{"formula": "marcasite-type FeSe2", "case": "pressurized to 8 GPa", "xc": "r2SCAN meta-GGA", "lowest optical phonon at the zone centre (negative if imaginary) [cm⁻¹]": 157.8, "mean linear thermal expansion coefficient at 300 K [10⁻⁶/K]": 6.811, "mean Grüneisen parameter at 300 K": 1.407, "heat capacity at constant pressure at 300 K [J/(mol K)]": 67.14, "entropy at 298.15 K [J/(mol K)]": 72.15, "measured": "FeSe2 (Pnnm) at ambient pressure: heat capacity 72.9 J/(mol K) (298.15 K, quoted from a thermodynamic data assessment), standard entropy 86.91 J/(mol K) (298.15 K, evaluated compilation)"}